GW (G0W0 from r2SCAN) predicts that laffittite (HgAgAsS3) has a calculated lowest direct bandgap of 2.18 eV, a quasiparticle renormalization factor Z at the VBM of 0.75, a Z_CBM of 0.78, a calculated Eg (with SOC) of 2.11 eV and a calculated direct band gap with SOC of 2.17 eV. In experiments on HgAgAsS3 (Cc), the optical gap is 1.9 eV (at an unstated temperature). r2SCAN meta-GGA gives Mo2NaCs3O8 (#164) a B/G ratio of 2.17, a longitudinal acoustic velocity of 3.18 km s⁻¹, a transverse sound velocity of 1.70 km s⁻¹, an average sound velocity of 1.90 km s⁻¹, a characteristic Debye temperature Θ of 207 K and a glass limit of κ_lat of 0.49 W/mK. AM05 gives Pt2PdSrO6 (#65) (biaxially strained by +3% in the (100) plane) a DOS within ~0.2 eV of EF of 0.302 states/eV per atom. r2SCAN+rVV10 gives KTcBr6Cl (P1) a net magnetization of 0.00 Bohr magnetons per atom. r2SCAN+rVV10 predicts that TeSe2 (C2/m) has an occupation n_5s per Te atom of 2.0, a centre of gravity of the occupied Te 5s states with respect to the top of the valence band of -10.67 eV, an occupation n_5p per Te atom of 3.7, a centre of gravity of the occupied Te 5p states with respect to the top of the valence band of -2.81 eV, an occupation n_4p per Se atom of 4.2 and a centre of gravity of the occupied Se 4p states with respect to the top of the valence band of -3.33 eV. r2SCAN meta-GGA predicts that W in dilute solid solution in AgTi2 (#139) (remark: it replaces Ag) has a ΔH_soln (at solute saturation) of 0.97 eV and a ΔV of -2.5 Å³ per solute atom. r2SCAN meta-GGA predicts that WLi4O5 (#2) has an RMS atomic displacement (Li, a axis, 298 K) of 0.119 Å, an RMS atomic displacement (Li, b axis, 298 K) of 0.130 Å, a root-mean-square displacement of lithium along the c axis at 298 K of 0.123 Å, an RMS atomic displacement (W, a axis, 298 K) of 0.066 Å, an RMS atomic displacement (W, b axis, 298 K) of 0.077 Å and a root-mean-square displacement of tungsten along the c axis at 298 K of 0.061 Å. r2SCAN meta-GGA predicts that Sr3CuZn2 (Pnma) has a principal EFG component Vzz at the Cu site of 3.42 ×10²¹ V/m², an asymmetry parameter of the electric field gradient at Cu of 0.06, a size of the Cu NMR quadrupolar coupling CQ of 18.2 MHz and a max. NQR freq. (Cu) of 9.11 MHz. r2SCAN meta-GGA gives HgCu2SiS4 (#121) a C13 of 66.83 GPa, a C33 of 100.5 GPa, a C44 of 39.51 GPa, a Poisson's ratio (Voigt–Reuss–Hill average) of 0.333, a longitudinal wave velocity of the polycrystalline aggregate of 4.816 km s⁻¹ and an aggregate shear-wave velocity VS of 2.413 km s⁻¹. r2SCAN+U predicts that ordered inverse spinel MnMg2O4 has a root-mean-square displacement of magnesium along the c axis at 298 K of 0.071 Å, a square root of the mean-square displacement (MSD) of Mg along an axis normal to c at 298 K of 0.068 Å, a root-mean-square displacement of manganese along the c axis at 298 K of 0.054 Å, a square root of the mean-square displacement (MSD) of Mn along an axis normal to c at 298 K of 0.054 Å, a root-mean-square displacement of oxygen along the c axis at 298 K of 0.069 Å and a square root of the mean-square displacement (MSD) of O along an axis normal to c at 298 K of 0.067 Å. r2SCAN + SOC predicts that conduction-band electrons in Sr3SbN (#194) has a thermoelectric power (TEP) at 300 K with doping of 1e+18 per cubic centimetre of -496 uV/K, a thermoelectric power (TEP) at 300 K with doping of 1e+19 per cubic centimetre of -300 uV/K, a thermoelectric power (TEP) at 300 K with doping of 1e+20 per cubic centimetre of -131 uV/K and a thermoelectric power (TEP) at 300 K with doping of 1e+21 per cubic centimetre of -31 uV/K. r2SCAN meta-GGA gives Ga3Al2 (P-1) a C11 of 97.2 GPa, a C12 of 59.6 GPa, a C13 of 63.8 GPa, a C22 of 87.1 GPa, a C23 of 51.4 GPa and a C33 of 92.2 GPa. HSE06 + SOC gives conduction-band electrons in SrNaP (#189) a thermoelectric power (TEP) at 900 K with doping of 1e+18 per cubic centimetre of -533 uV/K, a thermoelectric power (TEP) at 900 K with doping of 1e+19 per cubic centimetre of -340 uV/K, a thermoelectric power (TEP) at 900 K with doping of 1e+20 per cubic centimetre of -179 uV/K and a thermoelectric power (TEP) at 900 K with doping of 1e+21 per cubic centimetre of -72 uV/K. r2SCAN+rVV10 shifted to the HSE06 gap predicts that C22H18Br4O4 (#12) has a refractive index along the b axis at 589 nm of 1.12, a refractive index at 9° from [001] at a wavelength of 589 nm of 2.03 and a n(589 nm) nearly ⊥ bc of 3.84. r2SCAN+rVV10 gives Rb3Na2AuP2 (P63/mmc) a principal EFG component Vzz at the Na site of 1.69 ×10²¹ V/m², an asymmetry parameter of the electric field gradient at Na of 0.00, a size of the Na NMR quadrupolar coupling CQ of 4.24 MHz, a max. NQR freq. (Na) of 2.12 MHz, a principal EFG component Vzz at the P site of 1.40 ×10²¹ V/m² and an asymmetry parameter of the electric field gradient at P of 0.00. PET-MAD-S 1.6 (machine-learned potential) gives BiSn2Au4Sb (#3) an average volume per atom of 23.8 Å^3/atom. r2SCAN+U+rVV10 gives CoCaRb2Cl6 (#166) a crystal density of 3.01 g/cc. r2SCAN+SOC gives Ga_{Nb} in Au2Nb (#191) (site fraction 1/9) a DOS within ~0.4 eV of EF of 0.438 states/eV per atom. r2SCAN + SOC gives p-type transport in Ba2NO6H3 (#189) a thermoelectric power (TEP) at 600 K with doping of 1e+18 per cubic centimetre of 752 uV/K, a thermoelectric power (TEP) at 600 K with doping of 1e+19 per cubic centimetre of 555 uV/K, a thermoelectric power (TEP) at 600 K with doping of 1e+20 per cubic centimetre of 362 uV/K and a thermoelectric power (TEP) at 600 K with doping of 1e+21 per cubic centimetre of 198 uV/K. r2SCAN+rVV10 gives Bi4Mg5Ca (#164) a κ_lat along the a axis at 300 K from the phonon Boltzmann equation in r2SCAN of 1.42 W/mK, a b-axis κl at T = 300 K obtained by solving the BTE with the r²SCAN functional of 1.42 W/mK, a phonon thermal conductivity along the c axis at 300 K from r2SCAN Boltzmann transport calculations of 1.61 W/mK, a MFP below which phonons contribute 50% of κ_lat at 300 K (r²SCAN, BTE) of 13.1 nm, a r2SCAN BTE 4ph share of heat-carrying phonon scattering at T = 300 K of 14.4 % and a r2SCAN Boltzmann-transport lattice thermal conductivity κl along the best-conducting direction at 300 K of 1.61 W/mK. r2SCAN with HSE06 band edges gives H_{i} in cubic barium zirconium oxide (#221) a (+/−) level relative to the valence band maximum of 3.90 eV and a (+/−) level's depth below the conduction band minimum of 0.79 eV. r2SCAN meta-GGA gives AlLa5Ge2 (#140) a crystal density of 5.99 g/cc. r2SCAN+rVV10 gives a (001)-oriented MnK2P2S6 surface (#14) (2 S termination above P) an outward displacement of the outermost S atoms relative to the slab centre of -0.10 Å. r2SCAN meta-GGA predicts that RhU2C2 (#139) has a perceptual lightness L* of 76, an a* coordinate in CIELAB color space of 1, a colour coordinate b* of 0.00 and a chroma in the CIE L*a*b* colour space of 1. r2SCAN meta-GGA gives Al3GaPt4Sr2 (#115) a K0 of 105 GPa. r2SCAN+U shifted to the HSE06 gap predicts that K4UNb3O12 (Im-3m) has an absorption coefficient at 589 nm from direct transitions of 0.00 per μm and a limiting efficiency of a 0.5-micrometre-thick solar cell based on the direct absorption spectrum of 0.8 %. r2SCAN with the coupling to phonons predicts that Ba3Nb2S7 (I4/mmm) has a Sommerfeld coefficient γ (r2SCAN, SOC-corrected where applicable) of 8.12 mJ/(mol K²). r2SCAN meta-GGA gives TaV4W3 (Pmmm) a perceptual lightness L* of 79, an a* coordinate in CIELAB color space of -1, a colour coordinate b* of 1 and a chroma in the CIE L*a*b* colour space of 1. r2SCAN+rVV10 predicts that InPb2I5 (#140) has an occupation n_5p per I atom of 5.3 and a centre of gravity of the occupied I 5p states with respect to the top of the valence band of -1.55 eV. r2SCAN meta-GGA gives Pt4NiV (#65) a C44 of 96.1 GPa, a C55 of 153 GPa and a C66 of 92.7 GPa. HSE06 + SOC gives conduction-band electrons in GaInCu2S4 (#121) a peak relaxation-time-normalized power factor at 300 K of 1.7 ×10¹⁰ W/(m K² s), a peak relaxation-time-normalized power factor at 600 K of 4.5 ×10¹⁰ W/(m K² s) and a peak relaxation-time-normalized power factor at 900 K of 11 ×10¹⁰ W/(m K² s). r2SCAN meta-GGA predicts that IrMn4W (#216) has a log-log slope of magnetic moment versus volume of 2.30 and a bulk modulus (K) of 192 GPa.